monoclinic uranium titanium oxide UTiO5 (C2/c, monoclinic); r2SCAN+rVV10; formation energy per atom -3.32 eV/atom
monoclinic ordered Sn0.5Ge0.5C (Cm, monoclinic), -0.5% (001) biaxial strain; r²SCAN; hole effective mass mh* harmonically averaged over directions 0.371 m_e; E_strain 0.978 meV/atom; half-trace of the in-plane stress tensor (compression negative) -2.110 GPa
rhombohedral cesium strontium trifluoride (R-3c, rhombohedral); r²SCAN; density 4.30 g/cm3; energy relative to the most stable decomposition products 15 meV/atom; cohesive energy 4.69 eV/atom
magnesium monoxide, +1.6% uniaxial deformation along [001], cell otherwise fixed; GGA-PBEsol; electron effective mass 0.34 m_e
tetragonal strontium zinc germanide SrZn2Ge2 (I4/mmm, tetragonal); GGA-PBEsol; DOS within ~0.2 eV of EF 0.230 states/eV per atom
tetragonal Sc-Tc-Ag compound Sc2TcAg (P4/mmm, tetragonal); r²SCAN; ρ(300 K) 16.6 micro-ohm cm
monoclinic cadmium monochloride (C2/m, monoclinic); evGW0 from PBE; Eg^dir (evGW₀) 3.61 eV
orthorhombic tantalum osmium boride TaOs2B6 (Cmcm, orthorhombic), ISPIN = 1; r²SCAN; G-modulus 249 GPa; Young's modulus E 593 GPa
W2VN3 (P-6m2); GGA-PBEsol; K0 384 GPa
CsSbS2 (Cm); r2SCAN+rVV10; atomic volume 29.2 A^3/atom; vs experiment: CsSbS2 (P21/c): volume 32.64 Å³/atom (diffraction)
monoclinic Sr-Ga-Sn compound SrGa2Sn4 (Pm, monoclinic); HSE; atomic volume 29.9 A^3/atom
NaNbO3 (R3c); GGA-PBE; calculated band-gap energy 2.62 eV; vs experiment: NaNbO3 (Pbcm): band gap 3.78 eV (295 K, spectroscopic ellipsometry)
hexagonal magnesium boride Mg5B (P6/mmm, hexagonal); GGA-PBE; atomic volume 21.4 A^3/atom
orthorhombic ordered Ge0.5Si0.5O2 (P21212, orthorhombic), under biaxial strain of +2.4% in the (100) plane, other dimensions fixed; GGA-PBEsol; frequency of the lowest Γ-point optical mode (negative values denote imaginary frequencies) 219.1 cm-1; average high-frequency dielectric constant 4.157; direction-averaged n(0) 2.039
trigonal beryllium dihydride (P3121, trigonal); GGA-PBEsol; Hill shear modulus 25.55 GPa; isotropic Young's modulus in the Voigt–Reuss–Hill (VRH) scheme 60.07 GPa; C11 52.06 GPa; C12 20.13 GPa; C13 12.04 GPa
hexagonal cesium sodium chromium oxide CsNaCrO4 (P63, hexagonal); r2SCAN+rVV10; density 3.33 g/cm3; energy relative to the most stable decomposition products 33 meV/atom; cohesive energy 4.55 eV/atom
Ga4Zr3Sn4O20 (C2/m); r²SCAN; formation energy per atom -2.44 eV/atom
tetragonal ordered CuAl0.5Ga0.5Se2 (I-4, tetragonal); PET-OMAD-S (machine-learned potential); K0 69 GPa
tetragonal samarium silver selenide SmAgSe2 (P-421m, tetragonal); r2SCAN+rVV10; atomic volume 25.3 A^3/atom
BaBO2(OH) (P21/c); r²SCAN; total (electronic + ionic) dielectric constant 9.8
trigonal TaMoCO (P3m1, trigonal); r²SCAN; formation energy per atom -0.86 eV/atom
rhombohedral yttrium technetium nitride YTcN3 (R3c, rhombohedral); r²SCAN; formation energy per atom -0.70 eV/atom
CsSnIBr2 (P4/mbm); r2SCAN+rVV10; highest hole effective mass in any crystal direction 0.15 m_e; energy separation between the highest and second-highest valence bands at the VBM k-point 1.58 eV; minimum interband spacing to the next-higher band over near-edge electron states 0.39 eV; smallest energy separation to the next band among states near the valence band maximum 1.46 eV; splitting between the spin-up and spin-down conduction band minima 0.00 eV; energy separation between the VBM and the opposite-spin valence band edge 0.00 eV
orthorhombic gold mercury phosphide Au2HgP2 (Cmcm, orthorhombic); r2SCAN+rVV10; G-modulus 27 GPa; Young's modulus E 74 GPa